First-principles data

When SrIr2As2 in I4/mmm, No. 139 is calculated with r²SCAN, the wavelength (dip in reflectance) is 500 nm and the reflectance (dip in reflectance) is 35 %.
When LaCr2Al20(100) in Fd-3m, No. 227 (terminated by a half-occupied layer of Al over 2 Al) is calculated with r²SCAN, the work function is 3.99 eV.
When CuPdScO4 in Imma is calculated with r²SCAN, the mean electron mass is 0.95 m_e.
We ran r²SCAN on NaGaH4 in I41/a (remark: the crystal is unstable) and found that its energy to give off H2 is 0.06 eV per molecule.
When electrons trapped by the film itself in amorphous O66.67Zr16.67Si16.67 is calculated with HSE (remark: this method missed its lab check; a learned potential made the glass; only 3 of 6 sites gave a value; often inside a band), the standard deviation over sites of the vertical level above valence band (charge -1 to -2) is 0.32 eV.
When Mg2AlGe in P2_1/m, No. 11 is calculated with r²SCAN, the reflectance (450 nm) is 70 %, the reflectance (550 nm) is 66 %, the reflectance (633 nm) is 65 % and the reflectance (650 nm) is 64 %.
When BaHCl in P4/nmm is calculated with r2SCAN+rVV10, the largest acousto-optic figure of merit for longitudinal sound is 7.57 10⁻¹⁵ s³/kg, the largest Brillouin figure n⁷p²/ρv is 167 10⁻⁹ m² s/kg, the change of the mean refractive index with pressure is 13.88 10⁻³ per GPa and the largest stress-optic coefficient is 5.21 per TPa.
We ran HSE06 with r2SCAN's spin-orbit shift on the PbI2/Sb2Te3 vdW heterojunction and found that its calculated lower sheet's gap is 0.718 eV and its calculated upper sheet's gap is 2.54 eV.
We ran r2SCAN+rVV10 on monoclinic Al2O3(100) deposited on hexagonal K3P(10-11) and found that its work of separation is 0.51 J/m², its shortest distance across is 2.46 Å and its interface dipole is 2.05 eV.
When Sc2Co3Ru in R-3m, No. 166 is calculated with r²SCAN, the energy of formation is -0.32 eV/atom.
We ran r²SCAN on InRhF6 in R-3, No. 148 and found that its electron mass (in the ab plane) is 2.8 m_e and its electron mass (along c) is 1.5 m_e.
When In2TeSe in P-6m2, No. 187 is calculated with DFT-LDA, the lowest optical phonon at the zone centre (negative if imaginary) is 21.98 cm⁻¹.
When Cs3Nb2AsSe11 (Cc) is measured, the volume is 31.08 Å³/atom (diffraction). When Cs3Nb2AsSe11 in Cc, No. 9 is calculated with r2SCAN+rVV10, the volume is 31.2 Å³/atom.
When C20H12CuN2O4 in C2/c, No. 15 is calculated with r2SCAN+rVV10, the energy above hull is 211 meV/atom, the cohesive energy is 5.50 eV/atom and the density is 1.77 g/cm³.
When InCrSbO6 in P4_2nm, No. 102 (evaluated at temperature T = 300 K) is calculated with r2SCAN+U, the cubic forces at classical thermal displacements percent of harmonic is 14, the four phonon percent of heat carrying phonons scattering is 3 and the tunnelling percent of conductivity is 4.
When Rb2VO3 in Cmce, No. 64 is calculated with r2SCAN+U, the shear modulus is 16 GPa and the Young's modulus is 43 GPa.
When YMgNi2Ge2 in P-3m1, No. 164 is calculated with r²SCAN, the nearest neighbours (Ni–Ge) is 2.39 Å, the nearest neighbours (Mg–Ni) is 2.65 Å and the nearest neighbours (Y–Ge) is 3.03 Å.
When a film of largely disordered CdPt on a-HfO2, with 4.5 interfacial O atoms per nm² is calculated with r2SCAN with HSE06 band edges (remark: a learned potential made the glass; doubtful), the hole barrier is 2.483 eV.
When In5Al(010) in Cmmm, No. 65 (13.2 Å thick film) is calculated with GGA-PBEsol, the surface energy is 0.50 J/m2.
When amorphous Ti63Hf37 oxide is calculated with r2SCAN+rVV10 (remark: a learned potential made the glass; this method failed its lab check; its conductivities tend to be low), the Allen-Feldman thermal conductivity (600 K) is 1.16 W/(m K).
We ran r²SCAN on Nb5ZnSn3 in P6_3/mcm, No. 193 and found that its energy of formation is -0.21 eV/atom.
When BaLaCuS3 in Cmcm, No. 63 is calculated with MACE-MPA-0 (machine-learned potential) (remark: without LO-TO splitting), the top optical phonon is 295 cm-1.
When LaPtAuIn in F-43m, No. 216 is calculated with r²SCAN, the volume is 22.4 Å³/atom.
We ran r2SCAN+rVV10 on amorphous (TiO2)0.69(GeO2)0.21(HfO2)0.1 (remark: a learned potential made the glass) and found that its density is 4.564 g/cm³, its Young's modulus is 110.967 GPa, its mean coordination of the cations is 5.410, its mean bond length is 1.930 Å and its formation energy is -2.993 eV/atom.
When Sn4GeSe5 in I4, No. 79 is calculated with r2SCAN+rVV10, the energy above hull is 54 meV/atom, the cohesive energy is 3.52 eV/atom, the density is 5.97 g/cm³ and the formation energy with spin-orbit coupling is -0.368 eV/atom.
We ran r2SCAN+rVV10 on ZrSiTe in P4/nmm, No. 129 and found that its rms displacement at 298 K (Zr, c) is 0.076 Å, its rms displacement at 298 K (Zr, perpendicular to c) is 0.065 Å, its rms displacement at 298 K (Si, c) is 0.080 Å, its rms displacement at 298 K (Si, perpendicular to c) is 0.076 Å, its rms displacement at 298 K (Te, c) is 0.089 Å and its rms displacement at 298 K (Te, perpendicular to c) is 0.072 Å.
We ran r2SCAN+D3(BJ) on SbGaSeTe2 in R3m (at 1 GPa) and found that its density of states within about 0.2 eV of the Fermi level is 0.120 states/eV per atom.
When hollandite KIr4O8 in I4/m, No. 87 is calculated with GGA-PBEsol, the density is 10.02 g/cm³, the energy above competing phases is 48 meV/atom and the states at Fermi level is 0.66 per eV per atom.
We ran BLYP on the (100) surface of Hf2Rh2In in P4/mbm (11.3 Å film) and found that its calculated band gap is 0.00 eV.
When K2LiBS3 in C2, No. 5 is calculated with r²SCAN, the mean Bader charge (K) is 0.83 e, the mean Bader charge (Li) is 0.87 e, the mean Bader charge (B) is 1.72 e and the mean Bader charge (S) is -1.42 e.
We ran r2SCAN+SOC on Y3AsTe3 in P63/m and found that its valence spin splitting is 0.00 meV, its valence spin splitting coefficient α is 0.00 eV Å, its conduction spin splitting is 0.00 meV and its conduction spin splitting coefficient α is 0.00 eV Å.
When Ag3GaS3 in P2_1/c, No. 14 is calculated with r²SCAN, the nearest neighbours (Ga–S) is 2.23 Å and the nearest neighbours (Ag–S) is 2.49 Å.